DFT results

PBEsol run on ZB indium(III) phosphide finished: elastic modulus C44 = 43.26 GPa, Hill-averaged Poisson ratio = 0.292, HV (empirical estimate) = 4.874 GPa, isotropic aggregate VP = 4.797 km s⁻¹, transverse acoustic velocity vT in polycrystalline form = 2.599 km s⁻¹, θD from elastic constants = 294.0 K [experiment: C44 46 GPa (single crystal, 298 K), Poisson's ratio 0.292 (isotropic average of measured elastic constants), microindentation hardness 430 kgf/mm² (zinc blende, 20 g load, PMT-3 microhardness tester), longitudinal speed of sound 5.13 km/s (zincblende, 300 K), transverse speed of sound 3.08 km/s, Debye temperature 321 K]
r2SCAN run on Li2Cu5S5 (P3m1) finished: enthalpy of formation = -0.56 eV atom⁻¹
r2SCAN run on K2ScPb6 (P-3m1) finished: mean atomic volume = 32.9 Å^3/atom
optB88-vdW run on Pt2AuAg (P2/m), point defect Ga(Au), dopant: Ga, 12.5% finished: density of states within about 0.4 eV of the Fermi energy = 0.506 states/eV per atom